Calculated properties

orthorhombic CsAuO₂ (cesium gold oxide) (Cmcm, No. 63) by r²SCAN+rVV10 -> volume 24 Å³ per atom
tetragonal WMoN (tungsten molybdenum nitride) (I4̄m2, No. 119), lattice parameters set to TiMoN values by DFT (PBEsol) -> density of states within about 0.2 eV of the Fermi level 0.639 states/eV per atom, Drude plasma energy (mean over directions) 5.313 eV, Drude plasma energy (in the basal plane) 5.641 eV, Drude plasma energy (along c) 4.589 eV, resistivity times mean free path, ρλ (mean over directions) 8.071 10⁻¹⁶ Ω m², resistivity times mean free path, ρλ (in the basal plane) 7.247 10⁻¹⁶ Ω m²
orthorhombic intermetallic Th₂RuPtPb (Pmc2₁, No. 26) by r2SCAN meta-GGA -> volume 24 Å³ per atom
tetragonal intermetallic Ti₂NbRu₃ (P4/mmm, No. 123) by DFT (PBEsol) -> elastic constant C33 383.8 GPa, elastic constant C44 90.88 GPa, Drude plasma energy (mean over directions) 4.126 eV, Drude plasma energy (in the basal plane) 4.625 eV, Drude plasma energy (along c) 2.879 eV, resistivity times mean free path, ρλ (mean over directions) 13.84 10⁻¹⁶ Ω m²
monoclinic Sc₂Zr₃Si₄ (scandium zirconium silicide) (P2₁/c, No. 14) by DFT (PBE) -> density 4.74 g/cm³, cohesive energy 5.84 eV/atom, states at Fermi level 0.81 per eV per atom
PdS (P42/mmc) by r2SCAN meta-GGA -> volume 19 Å³ per atom [measured: PdS (P42/m): volume = 17.07 Å³/atom (diffraction)]
tetragonal VGeSi (I4mm, No. 107) by DFT (PBEsol) -> density 6.275 g/cm³, mean distance to the nearest neighbour 2.577 Å, lattice constant a 3.177 Å, lattice constant c 7.954 Å, mean distance from the V site to its 10 nearest neighbours 2.610 Å
trigonal CdZnSe₂ (cadmium zinc selenide) (P3m1, No. 156) by DFT (PBEsol) -> elastic constant C33 105.8 GPa, elastic constant C44 16.79 GPa, Poisson's ratio (Hill average) 0.344, longitudinal speed of sound in a polycrystal 3.871 km/s, transverse speed of sound in a polycrystal 1.886 km/s, elastic Debye temperature 215.1 K
antifluorite Li2Te (Fm-3m) by DFT-LDA -> calculated band gap 2.3 eV
tetragonal NaAlGe₂As₄ (I4̄, No. 82) by r2SCAN meta-GGA -> volume 25 Å³ per atom
A7 Sb, +2% (0001) biaxial strain, out-of-plane dimension fixed by vdW-DF-cx (remark: doubtful: the k-mesh, or the interpolation on it, may be too coarse) -> density of states within about 0.2 eV of the Fermi level 0.057 states/eV per atom
hexagonal V₃N (vanadium nitride) (P6₃22, No. 182) by DFT (PBE) (remark: doubtful: it includes the strain energy of another functional's geometry) -> energy of formation -0.7 eV per atom
orthorhombic SrF₂ by HSE06 hybrid DFT -> calculated band gap 9.4 eV
monoclinic RhTe₃ (rhodium telluride) (C2/m, No. 12) by DFT-LDA -> net moment 0.0 μB per atom
zinc-blende ZnSe (F-43m) by HSE06 hybrid DFT -> calculated band gap 2.5 eV [measured: band gap = 2.8 eV (bulk)]
tetragonal Sr₂FeOsO₆ (strontium iron osmium oxide) (I4/m, No. 87) by r²SCAN+U -> volume 12 Å³ per atom
hexagonal NbSiC₂ (P6₃mc, No. 186) by r2SCAN meta-GGA -> volume 12 Å³ per atom
antifluorite Li₂Se (Fm3̄m, No. 225), pressure: 6 GPa by WC -> mean electron mass 0.35 electron masses
NaCl-type LaS, pressure: 1 GPa by PET-OMAD-S (machine-learned potential) -> volume 24 Å³ per atom [measured: LaS (Fm-3m) at ambient pressure: volume = 24.24 Å³/atom (diffraction)]
orthorhombic W₂NiB₂ (tungsten nickel boride) (Immm, No. 71) by DFT-LDA -> density of states within about 0.2 eV of the Fermi level 0.308 states/eV per atom
monoclinic V₃Mo₂O₆ (vanadium molybdenum oxide) (C2/m, No. 12) by r²SCAN+U -> energy of formation -2.0 eV per atom
GaAlN2 (P3m1) by r²SCAN+D3(BJ) -> mean electron mass 0.25 electron masses
Be3P2 (I-42d), no spin by r2SCAN meta-GGA -> bulk modulus 93 GPa
Zn2Al (P-3m1) by r2SCAN meta-GGA -> net moment 0.0 μB per atom